Simulation summary

Within PBEsol, a sheet of C (+0.8% biaxial strain in its plane) is found to have an E$_{strained}$ − E$_{unstrained}$ of 3.843 meV/atom and an average in-plane stress (tensile positive) of 3.244 N/m. AcRhGe (P4/nmm) was studied in r2SCAN, where its density equals 8.78 g/cm3, its decomposition energy ΔE$_d$ (compound minus competing phases) equals 112 meV/atom, its E$_{coh}$ equals 5.11 eV atom⁻¹ and its density of states at the Fermi level equals 0.29 per eV per atom. Within EAM (force field), nickel monoaluminide (NiAl) (No. 187) (remark: doubtful: it relaxed to a cell whose proportions differ from the given one's by over 8%) is found to have a cell volume per atom of 13.7 Å³ per atom. Experiment gives NiAl (Pm-3m) a volume of 11.96 Å³/atom (diffraction). Within r2SCAN, Tl$_2$CdPdF$_6$ (No. 225) is found to have a density of 7.42 g/cm3, a decomposition energy ΔE$_d$ (compound minus competing phases) of 24 meV/atom and an E$_{coh}$ of 3.41 eV atom⁻¹. HgPd$_2$S$_3$ (No. 164) was studied in r2SCAN, where its density equals 7.40 g/cm3, its decomposition energy ΔE$_d$ (compound minus competing phases) equals 31 meV/atom, its E$_{coh}$ equals 3.28 eV atom⁻¹ and its density of states at the Fermi level equals 0.13 per eV per atom. rock-salt zirconium(III) nitride (under biaxial strain of -0.75% in the (001) plane) was studied in PET-OMat-S (machine-learned potential), where its softest optical mode frequency at q = 0 (negative if unstable) equals 454.4 cm-1. Within LDA, hexagonal cadmium(II) telluride is found to have an electron effective mass m* of 0.06 m0. Measurements on CdTe (F-43m) find an electron mass of 0.106 m_e. Within r²SCAN+rVV10, PbB$_2$O$_3$F$_2$ (No. 45) is found to have a theoretical energy band gap of 5.46 eV. Within PET-OMAD-S (machine-learned potential), tetragonal palladous oxide is found to have a single-crystal elastic constant C44 of 29.06 GPa, a Poisson's ratio (Hill) of 0.405, a polycrystalline longitudinal sound velocity of 5.066 km s⁻¹, a transverse sound velocity v$_t$ of the polycrystalline aggregate of 2.028 km s⁻¹ and a Debye temperature from elastic wave velocities of 296.2 K. Li$_5$H$_3$(OH)$_2$ (No. 139) was studied in HSE06, where its theoretical energy band gap equals 3.37 eV. Within B3LYP, wurtzite boron monophosphide (pressure: 16 GPa) is found to have a theoretical energy band gap of 2.17 eV. In the lab, BP (phase not stated) at ambient pressure shows a band gap of 2.1 eV (approximate value). Within PET-OMat-S (machine-learned potential), LiBGeO$_4$ (No. 82) (under biaxial strain of +0.8% in the (001) plane) is found to have an E$_{strained}$ − E$_{unstrained}$ of 0.501 meV/atom and an avg. in-plane stress (+ = tension) of 0.981 GPa. HfTiCN (P3m1) was studied in r2SCAN, where its softest optical mode frequency at q = 0 (negative if unstable) equals 193.0 cm-1. BaCu$_2$O$_4$ (No. 69) (start: r²SCAN) was studied in GW (G0W0@r²SCAN), where its theoretical energy band gap equals 2.62 eV. Within HSE06, dipotassium tetrabromozincate (K$_2$ZnBr$_4$) (No. 4) is found to have a theoretical energy band gap of 5.04 eV. Within r²SCAN with spin-orbit coupling, lead bismuth oxyiodide (PbBiO$_2$I) (No. 63) is found to have a r2SCAN spin splitting at the valence band maximum of 0.000 meV, a r2SCAN-calculated Rashba SOC parameter α of the VB edge of 0.00 eV Å, a CB-edge spin splitting Δ$_c$ from r2SCAN of 0.000 meV, a CBM Rashba splitting parameter calculated with r²SCAN of 0.00 eV Å and a valley splitting at the valence band maximum (r2SCAN) of 0.000 meV.